Calculations on Pd2In3 (P-3m1, No. 164) with PET-OMAD-S (machine-learned potential) yield an E_f of -0.50 eV/atom. Measurements on it find a formation enthalpy of -285 kJ/mol (at 300 K, by direct drop calorimetry). Calculations on AlPt (Pm-3m, No. 221) (on the lattice of ScPt) with DFT-r2SCAN (remark: doubtful) yield an avg. Fermi velocity v_F of 10.46 10⁵ m/s.